Reported measurements

formula & method & cell volume [Å³] \\
\hline
Pr2Co2SiC (Immm, Z = 2, 296 K, diffraction) & experiment & 219.7 \\
Sb2S3 (Pnma, Z = 4, diffraction) & experiment & 487.3 \\
EuCd2As2 (trigonal CaAl2Si2-type, P-3m1, 5 atoms per cell, single crystal, 300 K, single-crystal x-ray diffraction) & experiment & 125.1 \\
KMgF3 (Pm-3m, 5 atoms per cell, diffraction) & experiment & 63.51 \\